Computed values

Formula; Space group; Case; Theory; Remark; Result; observed
CsMg2P3O10; Pbcn; -; r²SCAN; -; "elastic constant (C44) 33.7 GPa; elastic constant (C55) 21.5 GPa; elastic constant (C66) 27.1 GPa"; -
lanthanum tin lead oxide La4SnPbO10; No. 10; +4.5% [010] uniaxial strain, lateral dimensions fixed; HSE06; -; electron effective mass 0.44 m_e; -
francium barium niobium oxide Fr2BaNb2O7; No. 12; -; r²SCAN; -; "mean Bader charge (Fr) 0.86 e; mean Bader charge (Ba) 1.59 e; mean Bader charge (Nb) 2.81 e; mean Bader charge (O) -1.28 e"; -
cesium strontium plutonium oxide Cs3SrPu2O9; No. 8; -; r²SCAN; -; distance to the next valence band of its spin 0.75 eV; -
ScGa; Cmcm; -; r²SCAN; -; "percent change of axes for 1 percent of volume (a) 0.40; percent change of axes for 1 percent of volume (b) 0.29; percent change of axes for 1 percent of volume (c) 0.31"; -
Ag3Sn(001)/BaAg5(10-10) junction; -; -; r2SCAN+rVV10; -; "work of separation 1.75 J/m²; shortest distance across 2.80 Å; contact potential 0.34 eV"; -
BTe; Fmm2; -; HSE06+BSE; -; "binding energy of the lowest direct exciton 0.189 eV; refractive index at 589 nm with excitons 3.262"; -
Sr2HfSnO6; Fm-3m; -; r²SCAN; -; "field gradient Vzz (Sr) 0.00 ×10²¹ V/m²; field gradient Vzz (Hf) 0.00 ×10²¹ V/m²; field gradient Vzz (Sn) 0.00 ×10²¹ V/m²; field gradient Vzz (O) 3.76 ×10²¹ V/m²; field gradient's asymmetry (O) 0.00; quadrupole coupling size (O) 2.33 MHz"; -
BaGe2S5; Fd-3m; -; r2SCAN+rVV10; -; calculated least direct gap 2.62 eV; -
InWO4Cl; No. 12; -; r2SCAN shifted to the HSE06 gap; -; "onset of direct absorption at 1 per μm 5.70 eV; calculated onset above band gap 0.10 eV; onset of direct absorption at 10 per μm 6.00 eV; direct absorption at 589 nm 0.00 per μm; efficiency of an ideal solar cell 0.5 μm thick by direct absorption 0.0 %"; -
C11H8ClN5O7; No. 2; -; r2SCAN+rVV10; -; calculated band gap 1.7 eV; -
Ba4Se2BrCl3; No. 8; -; G0W0+BSE; -; "binding energy of the lowest direct exciton 0.627 eV; refractive index at 589 nm with excitons 2.031"; -
intermetallic NiRhCuSn; No. 216; -; r²SCAN; -; "colour CIELAB (L*) 76; colour CIELAB (a*) -3; colour CIELAB (b*) 4; colour CIELAB (C*) 5"; -
pilsenite (Bi4Te3); -; -; r2SCAN+rVV10; -; "interband ε2 (0.5 eV) 30; interband ε2 (0.75 eV) 33; interband ε2 (1 eV) 35; interband ε2 (1.25 eV) 39; interband ε2 (1.5 eV) 45; interband ε2 (2 eV) 57"; -
CaIrTeO6; No. 163; -; r²SCAN; -; "rms displacement at 298 K (O, c) 0.090 Å; rms displacement at 298 K (O, perpendicular to c) 0.082 Å"; -
CsRbZn8Sb2Te6O32; No. 2; -; r²SCAN; -; volume 13 Å³/atom; -
lanthanum manganese selenide La2Mn2Se5; No. 46; -; r2SCAN+rVV10; -; magnetic moment 0.0 μB/atom; -
Cu3P4S3Br3; Pnma; Cl on Br's site, site 8d at 0.2 0.05 0.84, in equilibrium with the phases into which the crystal would decompose; r2SCAN with HSE06 band edges; -; formation energy with Fermi level in mid gap 0.26 eV; -
Li2As; P-62c; -; r²SCAN; -; "width of hyperbolic range 0.79 eV; mean interband ε2 from 800 to 2500 nm 2.9"; -
Ba4Ir3O10; P21/c; -; r²SCAN; -; Curie Weiss temperature 73 K; Curie-Weiss temperature -766 K (single crystal, along a, fit 100-350 K)
barium yttrium iron oxide BaYFe4O7; No. 4; -; r²SCAN; -; Curie Weiss temperature -361 K; -
Cu4FeGe2S7; No. 5; -; r²SCAN; -; "mean on site force constant (Cu) 68 N/m; mean on site force constant (Fe) 130 N/m; mean on site force constant (Ge) 218 N/m; mean on site force constant (S) 156 N/m"; -
SrDy2CuO5; Pnma; -; r2SCAN+U; -; formation energy -3.1 eV/atom; -
intermetallic Ba3Ag4Sn2; No. 12; (010) facet, 4.8-Å-thick slab; LDA; -; work function 2.4 eV; -
intermetallic TiNbZn; No. 42; -; r²SCAN; -; resistivity times mean free path along worst axis 37.1 ×10⁻¹⁶ Ω m²; -
lead tin telluride PbSnTe2; No. 83; -; r2SCAN+rVV10; -; volume 36 Å³/atom; -
potassium thallium arsenide K2TlAs; No. 57; -; r2SCAN+rVV10; -; states at the Fermi level 0.15 per eV per atom; -
zirconium sesquioxide (Zr2O3); No. 62; -; r²SCAN; -; "shear modulus 138 GPa; Young's modulus 345 GPa; Poisson ratio 0.25; density 6.86 g/cm³; hydrostatic bulk modulus 224 GPa; universal anisotropy index 0.19"; -
Pd3Se2S; No. 135; -; r²SCAN; -; formation energy -0.4 eV/atom; -
cesium potassium uranium sulfide CsKUS3; No. 15; -; r2SCAN+rVV10; -; "other spins edge below the valence band top 1.16 eV; other spins edge above the conduction band bottom 0.89 eV"; -
Li6SrCa3P2N8; No. 164; -; PBEsol ΔSCF, scaled to measurement; in a strongly distorted host; estimated energy of Ce³⁺'s lowest 4f-5d absorption 1.41 eV; -
niobium ruthenium telluride Nb2RuTe4; No. 12; -; r²SCAN; -; "states at the Fermi level per eV per atom of its element (Ru 4d) 0.68; states at the Fermi level per eV per atom of its element (Nb 4d) 0.64; states at the Fermi level per eV per atom of its element (Te 5s) 0.014; states at the Fermi level per eV per atom of its element (Te 5p) 0.14"; -